First-principles data

r²SCAN predicts that a neutral O vacancy (next to 1 Nb and 1 W) in NbWIrO9 (P3) (36-atom cell) has a mean radial displacement of the defect's first coordination shell (positive outward) of 0.262 Å and a greatest distance moved by any host atom of 0.280 Å.
r²SCAN predicts that BaSc₂Si₃O₁₀ (P2₁/m, #11) has a mean atomic volume of 12.4 Å^3/atom. Experiment gives it a volume of 12.37 Å³/atom (diffraction).
r2SCAN+rVV10 gives Ba₂OBrF (P3m1, #156) a number of electrons in occupied 5p states per Ba atom of 6.0, a mean energy of the filled barium 5p states measured from the valence band edge of -10.99 eV, a number of electrons in occupied 2p states per O atom of 5.5, a mean energy of the filled oxygen 2p states measured from the valence band edge of -0.35 eV, a number of electrons in occupied 4p states per Br atom of 5.8 and a mean energy of the filled bromine 4p states measured from the valence band edge of -2.49 eV.
r²SCAN predicts that Sc₃TaAl₈ (R3m, #160) has a CIE 1976 lightness of 82, a color coordinate a* of -1, a CIE b* of 2 and a metric chroma C*_ab of 2.
r²SCAN gives Zr₅TaAu₂ (P-4m2, #115) an electronic density of states near the Fermi level (within about 0.2 eV) of 0.771 states/eV per atom.
r²SCAN predicts that Sc₄Ga₂CN (P-3m1, #164) has a B_0 of 106 GPa.
the Bethe-Salpeter equation for an X-ray absorption spectrum (on r2SCAN's bands) gives PdS₂Cl₆ (P-1, #2) (remark: at one of Cl's 3 sites) a X-ray absorption cross section at the first maximum of the chlorine K edge from the Bethe–Salpeter equation of 0.39 Mb.
r2SCAN+U+rVV10 gives Ti3SBr7 (P3m1) an electron band mass of 2.80 m_e.
r2SCAN+rVV10 gives CsAlP2S7 (C2) a mean atomic volume of 24.8 Å^3/atom.
r²SCAN gives Sc3InS6 (Cmc21) a hole effective mass m_h* harmonically averaged over directions of 0.652 m_e.
r2SCAN+U predicts that MgMnB₂O₅ (P-1, #2) has an effective mass of electrons at an angle of 18° to the normal of the (100) plane of 0.40 m_e, an electron effective mass along a direction 12° from [1−11] of 0.55 m_e and an electron effective mass along a direction 12° from [011] of 0.59 m_e.
SCAN predicts that Be₂C (Fm-3m, #225) has a calculated band gap of 1.50 eV.
r2SCAN+rVV10 predicts that AlLaTaOx glass (Al:La:Ta = 51:33:16) (remark: a learned potential made the glass) has a harmonic heat capacity at 100 K of 0.170 J g⁻¹ K⁻¹, a harmonic heat capacity at 150 K of 0.255 J g⁻¹ K⁻¹, a harmonic heat capacity at 200 K of 0.323 J g⁻¹ K⁻¹, a harmonic heat capacity at 250 K of 0.376 J g⁻¹ K⁻¹, a harmonic heat capacity at 300 K of 0.417 J g⁻¹ K⁻¹ and a harmonic heat capacity at 400 K of 0.471 J g⁻¹ K⁻¹.
r²SCAN predicts that CaTi₂O₄ (Cmcm, #63) (spin-orbit: if heavy) has an electrical resistivity due to phonon scattering at 300 K in the direction of highest conductivity (r²SCAN plus any spin-orbit coupling correction) of 93.75 μΩ cm, a r2SCAN electrical resistivity anisotropy ratio (max/min, including any SOC correction) of 6.23, an electrical resistivity due to phonon scattering at 77 K in the Ziman approximation, using r2SCAN with any correction for spin-orbit interaction of 15.02 μΩ cm, a temperature coefficient of the phonon-limited resistivity at 300 K (r2SCAN, with any spin-orbit correction) of 0.416 % per K, a τ_Drude (300 K, r2SCAN, SOC-corrected where applicable) of 8.3 fs and a r2SCAN plasma energy including any spin-orbit correction of 2.00 eV.
r²SCAN gives GaZr₃N₂ (P6₃/mmc, #194) a net magnetic moment μ of 0.00 μB per atom.
r2SCAN+rVV10 predicts that Cd₄Te₃Se (Pmm2, #25) has a calculated band gap of 0.98 eV.
r2SCAN+rVV10 predicts that P-62m SrAs(10-10) on I-42d CuGaSe2(101) has a W_sep of 1.02 J m-2, a shortest interatomic distance across the interface of 2.42 Å and an interface dipole (ID) of -2.38 eV.
r2SCAN+rVV10 predicts that Cd₄TeSe₂S (I-42m, #121) has an rms displacement of S along c at 298 K of 0.121 Å and an rms thermal displacement of S atoms normal to the c axis at 298 K of 0.126 Å.
r²SCAN predicts that Sr₂ZnGa₃Ge₄ (P-4m2, #115) has a real dielectric function ε_1(633 nm) of 6.4 and an imaginary part of the dielectric function at 633 nm of 20.
r²SCAN predicts that Mn₆AlSi (P4/mmm, #123) has a ratio of the second-largest to the largest principal plasma energy of 1, a solar absorption efficiency of a flat surface of 46 %, a luminous transmittance in daylight (10 nm film) of 21 %, a LSPR quality factor −ε′/ε″ (λ = 633 nm) of 0.00, an optical reflectance for 633 nm light of 53 % and a polarised reflectance contrast ΔR at 633 nm of 5 points.
r²SCAN gives Ta₃Ru₂ (P4/mmm, #123) a Curie temp. of 161 K, a mean-field estimate of the ordering temperature of 236 K, a paramagnetic Curie temperature θ_p of 236 K and an energy span of the magnon dispersion of 283 meV.
HSE06 + spin-orbit coupling gives the interface of AlGaN (93.75% Al) with InAlN (18.75% In) grown on GaN(0001) a CBM of In₀.₁₈₇₅Al₀.₈₁₂₅N relative to Al₀.₉₃₇₅Ga₀.₀₆₂₅N of -0.965 eV, a calculated bandgap of Al₀.₉₃₇₅Ga₀.₀₆₂₅N of 4.930 eV and a calculated bandgap of In₀.₁₈₇₅Al₀.₈₁₂₅N of 3.668 eV.
r2SCAN+rVV10, against HSE06's band edges gives a Sn_As center in ZnInAsSe (R3m, #160) a donor level below the CBM of 0.97 eV, a defect acceptor level above the valence band edge of 0.62 eV, a trap depth of the deepest defect level, relative to the nearest band edge of 0.40 eV, a photon energy ħω_max at the maximum of the defect emission band of 0.44 eV and a classical capture barrier of 0.26 eV.
G0W0+BSE predicts that C₅FeO₅ (C2/c, #15) has a lowest dipole-allowed exciton energy of 3.781 eV and an index of refraction at 589 nm (excitons included) of 1.713.
r²SCAN predicts that Cs₂MgHF₃ (Immm, #71) has a mean atomic volume of 18.6 Å^3/atom.
r2SCANh, of the electrons alone, at long wavelengths gives chalcopyrite MgGeAs₂ a birefringence δ of 0.126 and a refractive index (RI) of 3.049.
r2SCAN+U predicts that SrLaMnWO₆ (I-4, #82) has a formation enthalpy of -2.84 eV per atom.
r²SCAN gives Sr3Ga2O6 (R-3) a shear modulus G of 41 GPa and a modulus of elasticity of 108 GPa.
r²SCAN predicts that Ba₂Pd₆InGe (C2/m, #12) has a CIE 1976 lightness of 77, a color coordinate a* of 0.00, a CIE b* of -3 and a metric chroma C*_ab of 3.
PBE0-1/3 gives InAl₂NP₂ (Imm2, #44) (-1.5% (001) biaxial strain) a calculated lowest direct band-gap energy E_dir of 2.975 eV.
r²SCAN gives Sr4WN4Cl2 (P21/m) a hole effective mass along [100] of 1.1 m_e and a m*_h,b of 2.3 m_e.
r2SCAN+rVV10 gives CsZnAlAs2 (Cmme) a C11 of 46.4 GPa, a C12 of 13.0 GPa, a C13 of 12.4 GPa, a C22 of 37.9 GPa, a C23 of 17.1 GPa and a C33 of 56.9 GPa.